DFT results

Formula & Symmetry & System & lab value & Method & Remark & Result \\
\hline
BaMg$_3$O$_4$ & #65 & - & - & DFT-LDA & - & volume 12 Å3/atom \\
Na$_2$Ag$_3$Cd & #166 & - & - & r²SCAN & - & volume-normalised absorption cross-section of a small spherical particle in water over 400–700 nm 28 μm²/μm³; volume-normalised absorption cross-section of a small spherical particle in water over 700–1350 nm 2.1 μm²/μm³ \\
Mg2Ru5B4 & Pbam & - & - & GGA-PBEsol & - & Tc with μ* = 0.10 0.00 K; Tc with μ* = 0.16 0.00 K \\
FrReF$_8$ & #129 & - & - & r²SCAN shifted to the HSE06 gap & - & n$_o$(589 nm) 1.70; refractive index along the c axis at 589 nm 1.67 \\
Ru$_3$RhAl$_4$ & #69 & - & - & r²SCAN & - & volume 13 Å3/atom \\
strontium pyroniobate (Sr$_2$Nb$_2$O$_7$) & #63 & - & Sr2Nb2O7 (layered perovskite, Cmc21): band gap 3.87 eV (powder, UV-vis diffuse reflectance spectroscopy) & HSE & - & computed bandgap 3.8 eV \\
rhombohedral BiAlO$_3$ & - & - & - & r²SCAN & - & single-crystal elastic constant C11 311 GPa; single-crystal elastic constant C12 111 GPa; single-crystal elastic constant C13 35.7 GPa; single-crystal elastic constant C33 240 GPa; single-crystal elastic constant C44 54.8 GPa; single-crystal elastic constant C14 40.4 GPa \\
Ba$_7$IrAu$_3$ & #8 & - & - & r²SCAN & - & computed band gap with SOC 0.00 eV \\
film of MgGa$_2$ on F-terminated diamond(111) & - & - & - & r²SCAN & - & energy per unit interface area -4.75 J/m2 \\
TiMo$_2$Ga$_2$(100) slab & #127 & 13.3-Å-thick slab & - & HSE & - & electron work function 4.2 eV \\
Hf3TiSe8 & P2/m & sheet, 2 layers & - & r²SCAN+D3(BJ) & - & cleaving energy 0.4 J/m2 \\
Y$_2$ScAlO$_6$ & #14 & - & - & r²SCAN & - & minimum Al–O interatomic distance 1.91 Å; minimum Sc–O interatomic distance 2.08 Å; minimum Y–O interatomic distance 2.24 Å \\
Ba5Fe3W2O15 & C2/m & - & - & r²SCAN+U & - & effective mass of electrons along the crystallographic b axis 0.92 m0 \\
SrMg$_2$H$_6$ & #162 & - & - & HSE & - & E$_{form}$ -0.3 eV/atom \\
CsOsRhP$_2$ & #119 & - & - & r²SCAN & - & Os 5d contribution to N(E$_F$) in states per eV per Os atom 0.39; Rh 4d contribution to N(E$_F$) in states per eV per Rh atom 0.28; P 3p contribution to N(E$_F$) in states per eV per P atom 0.21 \\
KTlTcF6 & P-31c & - & - & r²SCAN & - & magnitude of m$_s$(Tc) with SOC 1.73 Bohr magnetons \\
C$_9$H$_8$O$_4$S & #2 & - & - & r²SCAN+rVV10 & - & hole mass along an axis tilted 26° from [1$\bar{1}$1] 1.3 m0; hole mass along an axis tilted 17° from [11$\bar{1}$] 3.6 m0 \\
Ba2ZnSbSe5 & Cmc21 & - & - & r²SCAN+rVV10 & - & intraband plasma frequency 1.46 eV; r.m.s. Fermi speed 2.52 ×10⁵ m/s; product of resistivity and mean free path 63.1 ×10⁻¹⁶ Ω m²; minimum plasma energy ħω_p 1.12 eV; largest principal plasma frequency 1.68 eV; ρλ product along the best axis 52.8 ×10⁻¹⁶ Ω m² \\
beta-silicon nitride & - & Ge$_\text{Si}$-P$_\text{Si}$ associate & - & HSE & - & metastable donor level (0/1+) above E$_v$ 4.60 eV; metastable donor ionization energy (0/1+) 1.18 eV; metastable acceptor ionization energy (1-/0) 3.33 eV; metastable acceptor level (1-/0) below E$_c$ 2.45 eV; metastable double acceptor level (2-/1-) above E$_v$ 5.39 eV; metastable double acceptor level (2-/1-) below E$_c$ 0.38 eV \\
MgPd5Te2 & I4/mmm & - & - & GGA-PBEsol & - & E$_{form}$ -0.4 eV/atom \\
BiTeBr/BiI$_3$ van der Waals heterostructure & - & - & - & r²SCAN+rVV10 & - & binding energy E$_b$ 8.69 meV Å⁻²; vertical distance between the layers 3.605 Å \\
Zn(0001) on BN(110) (zinc blende structure) & - & - & - & r²SCAN+rVV10 & this method failed its lab check & interfacial cleavage energy 0.45 J/m2; W$_{ad}$ (capped at 2γ_metal) 0.45 J/m2; contact angle 102 ° \\
Sc3Mn4Ge4 & Immm & - & - & r²SCAN & - & magnetic moment per atom 0.0 μB per atom \\
spinel cadmium chromite & #227 & 300 K & - & r²SCAN+U & - & cubic anharmonic force as a percentage of the harmonic force at classical thermal displacements 14; four-phonon scattering as a percentage of all scattering of heat-carrying phonons 3; percent of lattice heat conduction due to interband phonon tunneling 3 \\
ZrRuCoGa & #131 & - & - & OFR2 & doubtful: it includes the strain energy of another functional's geometry & configurational energy (F$\bar{4}$3m ordering taken as zero) 4.624 meV/atom \\
MoW$_2$N$_6$ & #21 & - & - & HSE & - & computed bandgap 1.3 eV \\
BeAl$_2$Si$_{34}$C$_{36}$ & #8 & nonmagnetic calculation & - & r²SCAN & - & volume 10 Å3/atom \\
RbFeTc$_2$O$_8$ & #164 & - & - & r²SCAN & - & Curie temperature (Tc) 303 K; T$_{MF}$ 556 K; Θ$_{CW}$ 556 K; magnon bandwidth 142 meV \\
BaSb$_2$Al$_2$O$_7$ & #155 & uniaxially strained by -1.2% along [11$\bar{2}$0] & - & r²SCAN & - & lattice constant c 24.09 Å; mass density 4.411 g/cm³; mean nearest-neighbour (NN) spacing 1.868 Å; shortest bond length from Al to its first coordination sphere 1.716 Å; d$_{max}$ from Al to its first coordination shell 1.767 Å; mean ε$_{trans}$ 0.387 % \\
Sc2RuZn3 & R-3m & (21-31) surface & - & r²SCAN & - & surface formation energy 1.6 J/m2 \\
HfCoPdZn & #216 & - & - & r²SCAN & - & Néel temperature 424 K; T$_{MF}$ 561 K; magnon bandwidth 421 meV; spin-wave velocity along the fastest direction 89 km s⁻¹ \\
C$_{14}$H$_{14}$CoN$_2$O$_4$ & #2 & - & - & r²SCAN+rVV10 & - & single-crystal elastic constant C45 -11.6 GPa; single-crystal elastic constant C46 -5.3 GPa; single-crystal elastic constant C56 1.9 GPa \\